DFT results

Within r2SCAN, a (010)-oriented surface of Hg₅Pd₃Na (Aem2, orthorhombic) is found to have a work function of 3.67 eV.
Within AM05, alpha-cobalt(II) iodide (remark: it relaxed far from the starting structure) is found to have a lattice constant a of 3.794 Å and a lattice constant c of 11.248 Å. Experimentally, it has a = 3.96 Å.
Be₃ZnSe₄ (P-43m, cubic) was studied in a fit to the RPA's screening (on r2SCAN's bands), where its inverse range of the screening equals 1.26 Å⁻¹.
NbVC2 (Pmmm) (3 + 3 superlattice) was studied in HSE06, where its formation energy equals -0.56 eV/atom.
Within r2SCAN, Ni₂BaAs₂ (C2/c, monoclinic) is found to have a field gradient Vzz (Ba) of -2.20 ×10²¹ V/m², a field gradient's asymmetry (Ba) of 0.32, a quadrupole coupling size (Ba) of 12.6 MHz, a highest NQR line (Ba) of 6.40 MHz, a field gradient Vzz (Ni) of 2.75 ×10²¹ V/m² and a field gradient's asymmetry (Ni) of 0.97.
ZnPt2O3 (I-4m2) was studied in r2SCAN, where its density equals 11.07 g/cm³, its energy above competing phases equals 106 meV/atom and its cohesive energy equals 4.32 eV/atom.
Within r2SCAN, Cs3Bi(AsO4)2 (P-3m1) is found to have a field gradient Vzz (Bi) of 12.9 ×10²¹ V/m², a field gradient's asymmetry (Bi) of 0.00, a quadrupole coupling size (Bi) of 132 MHz, a highest NQR line (Bi) of 22.0 MHz, a field gradient Vzz (As) of -6.10 ×10²¹ V/m² and a field gradient's asymmetry (As) of 0.00.
Within r2SCAN, LiAg3Pt2O6 (C2/m) is found to have an energy above hull of 0.0 meV/atom, a cohesive energy of 3.98 eV/atom, a density of 8.98 g/cm³ and a formation energy with spin-orbit coupling of -0.775 eV/atom.
Sr2IrO4 (I41/acd) was studied in r2SCAN, where its field gradient Vzz (Sr) equals 6.51 ×10²¹ V/m², its field gradient's asymmetry (Sr) equals 0.99, its quadrupole coupling size (Sr) equals 48.0 MHz and its highest NQR line (Sr) equals 7.32 MHz.
Within HSE06, a (111)-oriented surface of CaTiF₆ (calcium hexafluorotitanate) (Fm-3m, cubic) (top layer a half layer of Ca, then 3 F, from the bulk band edges) is found to have a surface electron affinity of 4.72 eV.
Within r2SCAN, Mn₂Zr₃ (C2/c, monoclinic) is found to have a states at the Fermi level per eV per atom of its element (Zr 4d) of 1.03 and a states at the Fermi level per eV per atom of its element (Mn 3d) of 0.51.
Within r2SCAN, PdAg2Zn6 (P-62m) is found to have a width of hyperbolic range of 0.00 eV and a mean interband ε2 from 800 to 2500 nm of 31.
Ta₂S₃ (P6₃22, hexagonal) was studied in r2SCAN (remark: without LO-TO splitting), where its highest zone-center phonon frequency equals 420 cm-1.
Within HSE06, FeCoBrCl₄ (C2/m, monoclinic) is found to have a sizes of the largest moments within atomic spheres (Fe) of 3.87 μB, a sizes of the largest moments within atomic spheres (Co) of 2.62 μB and a sizes of the largest moments within atomic spheres (Cl) of 0.20 μB.
Within r2SCAN, AgAsS (Pnma) (at 300 K) is found to have a lattice thermal conductivity within one 100 nm grain (a) of 0.50 W/(m K), a lattice thermal conductivity within one 100 nm grain (b) of 1.4 W/(m K) and a lattice thermal conductivity within one 100 nm grain (c) of 0.60 W/(m K).
Mo₃Zn₂O₈ (P6₃mc, hexagonal) was studied in r2SCAN (remark: signs depend on the cell's orientation), where its second-harmonic coefficient (d31) equals -11.3 pm/V and its second-harmonic coefficient (d33) equals 2.44 pm/V.